Calculations on Pb in Fm-3m with PBEsol yield an average DOS within approximately ±0.2 eV of the Fermi level of 0.493 states/eV per atom, an average band velocity magnitude at E$_F$ of 14.25 10⁵ m/s, an isotropic shear modulus μ (Hill approximation) of 12.37 GPa, a Hill Young's modulus E$_H$ of 34.12 GPa, an elastic stiffness constant C$_{11}$ of 55.34 GPa and an elastic stiffness constant C$_{12}$ of 43.12 GPa. Experimentally, it has a shear modulus of 5.4 GPa (polycrystal, rolled), a Young's modulus of 16 GPa, a C11 of 49.66 GPa (fcc, single crystal, 296 K, adiabatic) and a C12 of 40.3 GPa (single crystal, 298 K). Calculations on neutral antisite silicon on the tin sublattice (Si$_{\mathrm{Sn}}$) (site 1 of 4) in Ge$_3$SiSn$_2$ in P3m1 (36 atoms/cell) with AM05 yield a computed E$_{LUMO}$ − E$_{HOMO}$ of 0.000 eV. Calculations on Nb3Re in P4/mmm with r2SCAN yield a total magnetic moment per atom of 0.00 μB per atom. With HSE06, we obtain for Mg3SiSe4I2 in Pnma a computed lowest direct bandgap of 3.20 eV. With r2SCAN, we obtain for LiMn$_2$O$_8$Ti$_3$ in R$\bar{3}$m a ρ of 4.24 g cm⁻³, a decomposition energy (negative if stable) of 27 meV/atom, a cohesive energy of the solid of 6.02 eV/atom and a DOS at the Fermi level of 0.21 per eV per atom. With r2SCAN, we obtain for FeMnTi in Cmcm a formation energy per atom of -0.13 eV/atom. With HSE06@PBE, we obtain for zinc blende ZnO ((111) in-plane biaxial strain of +4.5%) a computed lowest direct bandgap of 2.172 eV. When unstrained ZnO (zinc blende, F-43m) is measured, the band gap is 3.27 eV. With PBE+D2, we obtain for a two-dimensional (2D) nanosheet of niobium(IV) sulfide (2L, parallel, top-layer S over bottom-layer Nb) a workfunction of 5.34 eV. With HSE06@PBE, we obtain for KO3Cl phase II in R3m (on the lattice of KO3Br) a computed lowest direct bandgap of 6.840 eV. Experiment gives unstrained KO3Cl (P21/m) a band gap of 8.0 eV (reflection and photoemission yield spectra). With PBE, we obtain for ordered Na$_{0.5}$Li$_{0.5}$H in P4/mmm an atomic volume of 11.3 A^3/atom. Calculations on Ge$_2$Sc$_2$Te$_5$ in P$\bar{3}$m1 ((0001) in-plane biaxial strain of +1.2%) with HSE06 yield a computed E$_g$ of 1.05 eV. With r2SCAN+rVV10, we obtain for Ag$_3$Pt$_2$ in P6$_3$/mmc a degree of current spin polarization (negative when minority-spin dominated) of 0.0 %, a √⟨v_F²⟩ of 7.81 10⁵ m/s, a lowest plasma frequency ω$_p$ along any direction of 5.90 eV, a ρλ product of 8.9 10⁻¹⁶ Ω m², a ρλ along the best axis of 7.6 10⁻¹⁶ Ω m² and a ρ$_{0λ}$ along the worst transport axis of 13.6 10⁻¹⁶ Ω m².